formula	symmetry	system	theory	remark	result	experiment
(101̄1) Sc₂AsSe surface	P6₃/mmc	Sc termination above As	r²SCAN	-	work function 2.8 eV	-
SrMg2Bi2	C2/m	-	r2SCAN shifted to the HSE06 gap+SOC	-	n(0) 3.88; high-frequency dielectric constant 15.1; n(589 nm) 4.52; optical anisotropy Δn in the long-wavelength limit 0.701; birefringence at 589 nm 0.876; direct absorption edge (α = 1 μm⁻¹) 0.54 eV	-
C₁₀H₁₆Br₄Se	C2/c	-	r2SCAN+rVV10	-	mean Bader atomic volume of carbon 8.3 Å³; mean Bader atomic volume of hydrogen 6.3 Å³; mean Bader atomic volume of selenium 19.1 Å³; mean Bader atomic volume of bromine 36.5 Å³	-
ε-Ag₂V₄O₁₁	C2/m	holes	HSE06+SOC	-	300 K Seebeck coefficient when doped to 1e+18 carriers per cubic centimeter 681 μV/K; 300 K Seebeck coefficient when doped to 1e+19 carriers per cubic centimeter 483 μV/K; 300 K Seebeck coefficient when doped to 1e+20 carriers per cubic centimeter 284 μV/K; 300 K Seebeck coefficient when doped to 1e+21 carriers per cubic centimeter 92 μV/K	-
MnFe₈Pt₂Pd	Amm2	-	MACE-MPA-0 (machine-learned potential)	not the ground state	bulk modulus B_0 151 GPa	-
Sr₂In₂Sn	C2/m	-	r²SCAN	-	average net Bader charge per Sr atom 1.35 e; average net Bader charge per In atom -0.80 e; average net Bader charge per Sn atom -1.10 e	-
Ba₂SBr₂	R3̄m	-	rev-vdW-DF2	-	bulk modulus B_0 18 GPa	-
(010) Cd₃SeTe₂ surface	Cc	20.2 Å film	PBEsol	-	VBM depth below vacuum 5.3 eV	-
CeIr₃Si₂	Imma	-	r²SCAN	-	volume 16 A^3/atom	volume 16.33 Å³/atom (diffraction)
Y6FeSi2S14	P3	(10-10) surface, ending in S over S and Y, from the bulk band edges	HSE06	-	surface electron affinity (EA) 3.5 eV	-
half-Heusler TaFeSb	-	-	r²SCAN	signs depend on the cell's orientation	clamped-ion electro-optic coefficient r41 -0.84 pm/V	-
LaNi3Ga2	P6/mmm	-	r²SCAN	-	wavelength at the reflectance minimum 410 nm; dip reflectivity R_dip 44 %	-
V2MoRe	Fm-3m	(221) surface	r²SCAN	-	specific surface energy 3.5 J m-2	-
TiO₂ (110) (P4₂/mnm) with an AgAlSe₂ (101) overlayer	-	-	r2SCAN+rVV10 with HSE06 band edges	-	valence band discontinuity ΔE_v (positive if higher in AgAlSe₂) 2.71 eV; conduction band discontinuity ΔE_c (positive if higher in AgAlSe₂) 1.65 eV	-
PtAu₂Zn₈	C2/m	-	r²SCAN	-	N(E_F) 0.28 per eV per atom	-
Hf₂AuGa₃	Cm	-	r²SCAN	-	bare plasma frequency ω_pl 3.56 eV; Fermi-surface rms average of v_F 4.64 ×10⁵ m/s; product of resistivity and mean free path 18.7 ×10⁻¹⁶ Ω m²; minimum plasma energy ħω_p 3.19 eV; maximum Drude plasma frequency 4.01 eV; ρ × λ (best axis) 15.5 ×10⁻¹⁶ Ω m²	-
TaCoNiPt	Pmmm	-	r²SCAN	-	N_5d(E_F) of Ta in states/(eV·Ta atom) 0.26; N_3d(E_F) of Co in states/(eV·Co atom) 0.17; N_3d(E_F) of Ni in states/(eV·Ni atom) 0.11; N_5d(E_F) of Pt in states/(eV·Pt atom) 0.073	-
AgCuCdSiTe₄	I4̄	nitrogen atom occupying a tellurium lattice site (NTe)	HSE06	-	(0/-) charge transition level above the VBM 0.04 eV; (0/-) charge transition level below the CBM 1.13 eV	-
Y₃RuGa₃Ge₂	P6̄2m	-	PET-MAD-S 1.6 (machine-learned potential)	without LO-TO splitting	highest phonon wavenumber at q = 0 (without LO–TO splitting) 216 cm-1	-
Sc₂RhN	P4mm	-	PBEsol	-	volume 14 A^3/atom	-
La₂O₂S (011̄1)/BaSrTi₂O₆ (110) [perovskite (100)] junction	-	-	r2SCAN+rVV10	-	ideal work of separation 1.32 J m-2; minimum distance across the interface d_min 1.87 Å; interface dipole -0.43 eV	-
AuSbTe	C2/c	holes	HSE06+SOC	-	900 K Seebeck coefficient when doped to 1e+18 carriers per cubic centimeter -71 μV/K; 900 K Seebeck coefficient when doped to 1e+19 carriers per cubic centimeter 5 μV/K; 900 K Seebeck coefficient when doped to 1e+20 carriers per cubic centimeter 264 μV/K; 900 K Seebeck coefficient when doped to 1e+21 carriers per cubic centimeter 132 μV/K	-
(112̄0) YScAu₂Ga₂ surface	P3̄m1	8.8 Å film	mBEEF	doubtful: it includes the strain energy of another functional's geometry	specific surface energy 1.5 J m-2	-
Hg0.5Cd0.5Te/Zn0.0625Cd0.9375Te on CdTe(001)	-	-	HSE06+SOC	-	conduction band discontinuity ΔE_c (positive if higher in Zn₀.₀₆₂₅Cd₀.₉₃₇₅Te) 0.603 eV; valence band discontinuity ΔE_v (positive if higher in Hg₀.₅Cd₀.₅Te) 0.240 eV; computed E_g(Hg₀.₅Cd₀.₅Te) 0.425 eV; computed E_g(Zn₀.₀₆₂₅Cd₀.₉₃₇₅Te) 1.268 eV	-
(111) CsSbTe surface	P2₁/m	-	PBEsol	-	work function 3.5 eV	-
Na2UV2O6	C2/m	-	r2SCAN+U	-	conduction-band density-of-states effective mass 5.9 mₑ; conduction band effective density of states N_c at 300 K 3.6e+20 cm^-3; E(next same-spin CB) − E(lowest CB) 1.22 eV; spin splitting between the conduction band edges 1.31 eV; effective mass of holes 2.5 mₑ; density-of-states mass m_d* for holes 4.4 mₑ	-
Sc₂ZrNi₄Ge₄	Immm	-	r²SCAN	-	V_zz at the Sc nucleus -1.08 ×10²¹ V/m²; EFG asymmetry parameter η at the Sc site 0.78; modulus of the scandium nuclear quadrupole coupling e²Qq/h 5.74 MHz; highest Sc NQR frequency 1.15 MHz; V_zz at the Zr nucleus 0.54 ×10²¹ V/m²; EFG asymmetry parameter η at the Zr site 0.60	-
C₂₂H₁₂N₂O₂S	P1̄	at 1 GPa	HSE06+D3(BJ)	doubtful: the cell isn't fully relaxed	computed bandgap 1.5 eV	-
Y₂NiGa₃	Pmm2	-	r²SCAN	-	volume 19 A^3/atom	-
GaNbO₄	I4̄	+1% uniaxial strain along [110]	r²SCAN	-	wavenumber of the lowest-lying optical phonon at the Brillouin zone centre (negative if imaginary) 14.25 cm-1; relative permittivity ε_r (electronic contribution, averaged over directions) 2.351; direction-averaged n(0) 1.533	-
Ag3In on amorphous SiO2	-	-	r²SCAN	a learned potential made the glass	metal gate effective work function 3.805 eV; work function of the separated electrode 4.091 eV; ideal work of separation with unrelaxed surfaces 0.056 J m-2	-
SmNiSi₂	Cmcm	-	r²SCAN	-	V_zz at the Ni nucleus -0.75 ×10²¹ V/m²; EFG asymmetry parameter η at the Ni site 0.49; modulus of the nickel nuclear quadrupole coupling e²Qq/h 2.95 MHz; highest Ni NQR frequency 1.53 MHz	-